First-principles data

## LiInSnSe4 (I-4, tetragonal)
r2SCAN+rVV10 with independent particles and r2SCAN+rVV10's gap results
high-frequency dielectric constant ε∞ in the independent-particle approximation: 7.00
polarization anisotropy of the absorption onset: 0.03 eV

## GaSe (F-43m)
PBE+D3(BJ) results
ΔHf: -0.18 eV atom⁻¹
experimental value: GaSe (phase not stated): formation enthalpy -38.5 kcal/mol (298 K)

## Nb2VB6 (R-3m, rhombohedral)
WC results
remark: doubtful: it includes the strain energy of another functional's geometry
energy relative to the composition-weighted average of NbB2 and VB2 in their P6/mmm forms: 29.95 meV per atom

## OsIrZn2 (P63/mmc)
r2SCAN results
ρ_calc: 15.34 g/cc
cohesive energy: 4.53 eV atom⁻¹
DOS at the Fermi level: 0.44 per eV per atom

## CsPd4Si4 (I4/m, tetragonal)
r2SCAN+rVV10, from the optical spectrum results
ħω_p (Drude): 3.03 eV

## B3Bi3N8 (P-6, hexagonal)
PET-OMAD-S (machine-learned potential) results
lowest zone-centre optic mode frequency (negative when imaginary): -274.3 cm-1

## NbCrN (P4/nmm, tetragonal)
PBEsol results
density of states within about 0.4 eV of the Fermi energy: 0.393 states/eV per atom

## ordered Ba0.75Sr0.25 (Fm-3m, cubic)
PBEsol results
ΔHf: 0.00 eV atom⁻¹

## ZnCo2Ti3N3 (P4/mmm, tetragonal)
r2SCAN results
ρ_calc: 6.66 g/cc
signed distance to the hull of all other phases (positive above): 61 meV per atom
cohesive energy: 5.61 eV atom⁻¹
DOS at the Fermi level: 0.33 per eV per atom

## Mn2FeSe4 (I-42m), double counting: fixed, kelvin: 600
PBEsol+DMFT at 600 K with a fixed double counting results
minimum of the magnetic-ion character at the VBM and at the CBM (DMFT, 0 if gapless or if the gap is set by a wide band): 0.0 %

## NaMnO2 (Cmc2_1, orthorhombic), double counting: following, kelvin: 600
PBEsol+DMFT at 600 K, paramagnetic results
largest PM-state long-lived site magnetic moment along one axis calculated with DMFT: 3.9 μ_B
largest instantaneous local magnetic moment along one axis from DMFT: 3.98 μ_B

## InSb (P4/mmm)
PW91+SOC results
density of states within about 0.4 eV of the Fermi energy: 0.579 states/eV per atom

## CsAg2F7 (C2/c)
r2SCAN results
ρ_calc: 4.51 g/cc
signed distance to the hull of all other phases (positive above): -5 meV per atom
cohesive energy: 2.89 eV atom⁻¹

## Li2MnSiO4 (Cmc2_1, orthorhombic)
PBE results
ρ_calc: 3.08 g/cc
signed distance to the hull of all other phases (positive above): 16 meV per atom
cohesive energy: 5.26 eV atom⁻¹

## ThCr2Si2-type BaPd2As2 (I4/mmm, tetragonal)
PBEsol results
lowest zone-centre optic mode frequency (negative when imaginary): -32.72 cm-1

## AgPS3 (C2/m, monoclinic)
r2SCAN results
ε_elec from r2SCAN: 5.63

## MnCoPd6 (P4/mmm)
WC results
magnetic moment: 0.95 μB/atom

## InGaTe2, sheet, two layers, turned 180°, Te over In
LDA (VWN) results
computed minimum vertical band gap: 0.860 eV

## rutile SnO2, uniaxial strain ε = -0.5% along [001]
rigid-ion Morse (force field) results
volume: 11.9 Å³ per atom
experimental value: unstrained SnO2 (P42/mnm): volume 11.97 Å³/atom (diffraction)

## V3MnOs2Be2 (C2, monoclinic)
r2SCAN results
ρ_calc: 10.46 g/cc
cohesive energy: 5.41 eV atom⁻¹
DOS at the Fermi level: 0.47 per eV per atom

## KLaPd2O4 (P4/mmm)
r2SCAN results
ΔHf: -1.77 eV atom⁻¹

## rock-salt TiN (Fm-3m), at 1.5 GPa
PW91 results
density of states within about 0.2 eV of the Fermi energy: 0.428 states/eV per atom
mean Fermi speed: 6.937 10⁵ m/s
ħω_p (directional average): 7.655 eV
orientationally averaged ρλ figure of merit: 6.040 10⁻¹⁶ Ω m²
experimental value: TiN (Fm-3m) at ambient pressure: plasma energy 7 eV

## w-BN (P63mc)
LDA results
remark: doubtful: it includes the strain energy of another functional's geometry
energy difference ΔE with respect to the zincblende phase: 17.96 meV per atom

## PbSnO3 (Imma, orthorhombic)
r2SCAN results
volume: 13.5 Å³ per atom
experimental value: PbSnO3 (Fd-3m): volume 15.39 Å³/atom (diffraction)